Calculations on Y2VO5 [C2/c, monoclinic] with r2SCAN+U yield a percent change of axes for 1 percent of volume (a) of 0.14, a percent change of axes for 1 percent of volume (b) of 0.46 and a percent change of axes for 1 percent of volume (c) of 0.39.

In the lab, MnI2 (P-3m1) shows an ordered moment of 4.6 μB (CdI2 type, for Mn, helimagnetic phase). Calculations on CdI2-type manganese(II) iodide with r2SCAN+D4 yield a spin moment of Mn of 4.54 μB.

Calculations on BaScAu [P4/nmm] with r2SCAN+SOC yield a calculated band gap of 0.0 eV.

Calculations on the (110) surface of LiVSi2O6 [C2/c] (12.5 Å film) with HISS yield a largest spin moment on one atom of 1.623 μB.

Calculations on Ti2NiRu [P4/mmm] with r2SCAN meta-GGA yield a reflectance (450 nm) of 53 %, a reflectance (550 nm) of 50 %, a reflectance (633 nm) of 46 % and a reflectance (650 nm) of 46 %.

Calculations on a-Si27B36H37 (density 2.069 g/cm³) with r2SCAN+rVV10 (remark: a learned potential made the glass) yield a harmonic heat capacity (100 K) of 0.290 J/(g K), a harmonic heat capacity (150 K) of 0.476 J/(g K), a harmonic heat capacity (200 K) of 0.665 J/(g K), a harmonic heat capacity (250 K) of 0.845 J/(g K), a harmonic heat capacity (300 K) of 1.00 J/(g K) and a harmonic heat capacity (400 K) of 1.25 J/(g K).

With r2SCAN meta-GGA, we obtain for SrNi2S3 [P41212] an electron mass (in the ab plane) of 1.7 m_e and an electron mass (along c) of 0.81 m_e.

Calculations on KZn(BH4)Cl2 [P21/m, monoclinic] with r2SCAN shifted to the HSE06 gap yield a refractive index at long wavelengths of 1.60, an electronic permittivity of 2.57, a refractive index at 589 nm of 1.62, a birefringence at long wavelengths of 0.043, a birefringence at 589 nm of 0.045 and a Abbe number of 45.

With r2SCAN meta-GGA, we obtain for Ho3Pt4 [R-3, rhombohedral] a states at Fermi level with spin-orbit coupling of 0.35 per eV per atom.

Calculations on AmICl [Pnma] with r2SCAN+rVV10 yield an effective density of valence states at 300 K of 2.1e+21 per cm³, a distance to the next valence band of its spin of 0.00 eV and a distance to the valence top of the other spin of 2.64 eV.

Calculations on the SrMo2O2(P2O7)2(1 0 0) surface [P21/c, monoclinic] (O termination above half a layer of O, O, Mo and P, from the bulk band edges) with HSE06 hybrid DFT yield a surface electron affinity of 5.5 eV.

Calculations on Rb3InP2 [P-1, triclinic] with r2SCAN+rVV10 yield an electron mass (at 19° from the normal to the bc plane) of 0.22 m_e, an electron mass (at 4° from [1−1−1]) of 0.23 m_e and an electron mass (at 14° from [01−1]) of 0.28 m_e.

Calculations on BaRh12Si6 [R-3m, rhombohedral] with r2SCAN meta-GGA yield a reflectance (450 nm) of 48 %, a reflectance (550 nm) of 51 %, a reflectance (633 nm) of 51 % and a reflectance (650 nm) of 51 %.

With HSE06+D3, we obtain for barium magnesium fluoride (BaMgF4) [Cmc21, orthorhombic] an energy of formation of -3.9 eV/atom.

With PBEsol+DMFT, we obtain for NaMnSb2 [P4/nmm, tetragonal] a calculated band gap of 0.0 eV.

Calculations on AmSiF7 [P21] with r2SCAN meta-GGA yield a nearest neighbours (Si–F) of 1.68 Å and a nearest neighbours (Am–F) of 2.28 Å.

Calculations on YIn(AsO4)2 [I-4m2] with r2SCAN meta-GGA (remark: signs depend on the cell's orientation) yield a piezoelectric stress coefficient (e15) of 0.06 C/m² and a piezoelectric stress coefficient (e31) of 0.05 C/m².

With r2SCAN meta-GGA, we obtain for TmPaN2Se [I4mm] an electron density of states mass of 1.5 m_e, an effective density of conduction states at 300 K of 4.7e+19 per cm³, a distance to the next conduction band of 0.20 eV, a hole mass of 0.68 m_e, a hole density of states mass of 1.7 m_e and an effective density of valence states at 300 K of 5.5e+19 per cm³.

Calculations on C2/c Ta2O5(100) on Pbca HfO2(011) with r2SCAN+rVV10 yield a work of separation of 1.97 J/m², a shortest distance across of 2.02 Å and an interface dipole of 0.947 eV.

With HSE06 hybrid DFT, we obtain for RbTiBr3 [P63/mmc, hexagonal] (-1.6% isotropic strain within the (11-20) plane) (remark: doubtful: the k-mesh, or the interpolation on it, may be too coarse) a largest spin moment on one atom of 0.758 μB.

With r2SCAN+U, we obtain for Ba2CoReO6 [Fm-3m, cubic] a rms displacement along one axis at 298 K (Ba) of 0.079 Å, a rms displacement along one axis at 298 K (Co) of 0.074 Å, a rms displacement along one axis at 298 K (Re) of 0.060 Å and a rms displacement along one axis at 298 K (O) of 0.089 Å.

With r2SCAN meta-GGA, we obtain for MgNi2Zn3 [P6/mmm, hexagonal] an electrons per atom (filled shells, Ni 3d) of 9.1, a band centre from the Fermi level (filled shells, Ni 3d) of -1.84 eV, an electrons per atom (filled shells, Zn 3d) of 10 and a band centre from the Fermi level (filled shells, Zn 3d) of -7.52 eV.

Calculations on MnGaAm2O6 [P21/c, monoclinic] with r2SCAN+U yield an energy above hull of 50 meV/atom, a density of 9.99 g/cm³ and a formation energy with spin-orbit coupling of -2.736 eV/atom.

Calculations on CuNi2S4 [Cmmm] with r2SCAN meta-GGA yield a states at the Fermi level of 0.27 per eV per atom.

Calculations on Ag2PdPt3S8 [P2/m, monoclinic] with r2SCAN meta-GGA yield a field gradient Vzz (Ag) of -7.68 ×10²¹ V/m² and a field gradient's asymmetry (Ag) of 0.42.

With DFT (PBEsol), we obtain for InGa5P3As3 [P3m1, trigonal] an elastic Debye temperature of 349.0 K.

With r2SCAN+rVV10, we obtain for Cs3BP2 [C2/c, monoclinic] a rms displacement along one axis at 0 K (Cs) of 0.052 Å, a rms displacement along one axis at 0 K (B) of 0.069 Å and a rms displacement along one axis at 0 K (P) of 0.069 Å.

With r2SCAN+SOC, we obtain for W3Mo3Al2 [P-4m2, tetragonal] a density of states within about 0.2 eV of the Fermi level of 0.800 states/eV per atom.

When Mg2Sn (Fm-3m) is measured, the bulk modulus is 41.3 GPa (single crystal, from measured single-crystal elastic constants). With r2SCAN meta-GGA, we obtain for antifluorite magnesium stannide a gap slope with pressure of 38.3 meV/GPa, a calculated gap slope with log volume of -1.77 eV and a hydrostatic bulk modulus of 46.1 GPa.

With r2SCAN meta-GGA, we obtain for TiTaFeCoAs2 [Pmm2] a volume of 15 Å³/atom.

Calculations on La3Rh2(CN)2N [I4/mmm, tetragonal] with r2SCAN meta-GGA (remark: metallic, and in good metals electrons carry most of the heat) yield a bulk over shear modulus of 2.23, a longitudinal sound speed of 5.85 km/s, a transverse sound speed of 3.10 km/s, a mean sound speed of 3.46 km/s, a Debye temperature of 422 K and a minimum lattice thermal conductivity of 1.1 W/(m K).

With PET-OMat-S (machine-learned potential), we obtain for NiPSiO [Pmc21, orthorhombic] (remark: doubtful: it relaxed to a cell whose proportions differ from the given one's by over 8%) a lowest optical phonon at the zone centre (negative if imaginary) of -83.09 cm⁻¹.